First-principles data

Measurements on BaFe2S3 (Cmcm) find a volume of 21.70 Å³/atom (diffraction). When BaFe2S3 (Cmcm) is calculated with MACE-MPA-0 (machine-learned potential), the V/N is 20.4 A^3/atom.

We ran r2SCAN+rVV10 on PdRuF7 (P-1) and found that its V/N is 12.8 A^3/atom.

When TaSiC2 (R3m) is calculated with PET-OMAD-S (machine-learned potential), the V/N is 12.2 A^3/atom.

When TiGe (P63/mmc) is calculated with DFT-PBEsol, the lowest optical-branch frequency at the BZ center (negative for an imaginary mode) is 103.1 1/cm.

When rocksalt magnesium monosulfide (Fm-3m) is calculated with HSE06@PBE, the calculated min. direct gap is 4.966 eV.

When CsK2Sb (Fm-3m) is measured, the band gap is 1.0 eV (cubic, AlCu2Mn type, p-type). We ran DFT-HSE06 on CsK2Sb (Fm-3m) and found that its calculated direct gap E_g^dir is 1.77 eV.

We ran r2SCAN+rVV10 on LiSmS2 (R-3m) and found that its formation energy is -2.09 eV/atom.

When PrCr2B6 (Immm) is calculated with DFT-PBE, the compression modulus is 230 GPa.

When chromic fluoride (I4132) is calculated with r2SCAN+rVV10, the total magnetic moment per atom is 0.75 Bohr magnetons per atom.

When WMoO3N (Pc) is calculated with DFT-r2SCAN, the volumetric mass density is 8.28 g cm⁻³ and the cohesive energy (E_coh) is 6.11 eV/atom.

We ran DFT-PBEsol on CdMg2Bi2 (P-3m1) and found that its lowest optical-branch frequency at the BZ center (negative for an imaginary mode) is 44.57 1/cm.

When the (100) surface of WTiO4 (Pmn21) (5.7 Å film) is calculated with DFT-r2SCAN, the E_vac − E_CBM is 3.84 eV.

In the lab, BaF2 (Fm-3m) shows a static permittivity of 7.33 (fluorite, single crystal, at 1 MHz). When cubic BaF2 (Fm-3m) is calculated with DFT-PBEsol, the static dielectric constant κ is 8.4.

When the neutral V(W) defect in NbWS3Te (P3m1) (cell size N_atoms = 24) is calculated with PBE+D3(BJ), the density of states within about 0.4 eV of the Fermi energy is 0.804 states/eV per atom.

Experiment gives RhAl (Pm-3m) a = 2.98 Å (CsCl type) and a density of 8.1 g/cm³ (X-ray). We ran DFT-PBEsol on B2 RhAl (Pm-3m) and found that its a-axis length is 2.972 Å, its volumetric mass density is 8.219 g cm⁻³, its average nearest-neighbor distance is 2.574 Å, its shortest center-to-vertex distance in the Al coordination polyhedron is 2.574 Å and its distance from Al to its farthest first-shell neighbor is 2.574 Å.

When a 2D sheet of HfSTe is calculated with DFT-PBEsol, the density of states within about 0.2 eV of the Fermi energy is 0.238 states/eV per atom.